Calculated properties

MACE-MPA-0 (machine-learned potential) predicts that ScS4 (space group P4/mcc) has a volume of 21.3 Å³ per atom. r2SCAN meta-GGA gives CsLa(SO4)2 (space group P21/c) a volume of 15.8 Å³ per atom. Experiment gives it a volume of 15.53 Å³/atom (diffraction). HSE06 hybrid DFT predicts that RaSb2O6 (space group P-31m) has a volume of 16.4 Å³ per atom. r2SCAN meta-GGA gives sodium aluminum hydride (space group Cmcm) a volume of 13.1 Å³ per atom. Experiment gives NaAlH4 (I41/a) a volume of 11.92 Å³/atom (diffraction).